Simulation summary

formula & space group & functional & result & measured \\
\hline
LiInTe2 & R-3m & HSE & theoretical E$_g$ (direct) 0.55 eV & LiInTe2 (tetragonal, I-42d): band gap 1.5 eV (direct) \\
FrTiBr3 & C2/m & HSE & theoretical E$_g$ (direct) 2.36 eV; theoretical band-gap energy (incl. SOC) 2.32 eV & - \\
orthorhombic ordered Cs$_{0.5}$Rb$_{0.5}$AuO & Amm2 & r2SCAN+rVV10 & theoretical E$_g$ (direct) 1.63 eV; theoretical band-gap energy (incl. SOC) 1.53 eV & - \\
monoclinic C$_{22}$H$_{18}$Br$_2$N$_2$O$_8$ & C2/m & HSE & theoretical E$_g$ (direct) 3.32 eV; theoretical band-gap energy (incl. SOC) 3.31 eV & - \\
monoclinic SbH$_4$PO$_4$F$_6$ & C2/c & HSE & theoretical E$_g$ (direct) 6.73 eV; theoretical band-gap energy (incl. SOC) 6.59 eV; theoretical minimum direct band gap with spin-orbit coupling 6.73 eV & - \\
orthorhombic Na$_2$Pd(NO$_2$)$_4$ & Pna2$_1$ & HSE & theoretical E$_g$ (direct) 3.75 eV; theoretical band-gap energy (incl. SOC) 3.68 eV & - \\
B1 MgTe & - & r²SCAN & theoretical E$_g$ (direct) 2.85 eV & MgTe (F-43m): band gap 3.6 eV \\
orthorhombic Tl$_2$P$_2$S$_6$ & Immm & HSE & theoretical E$_g$ (direct) 2.66 eV & - \\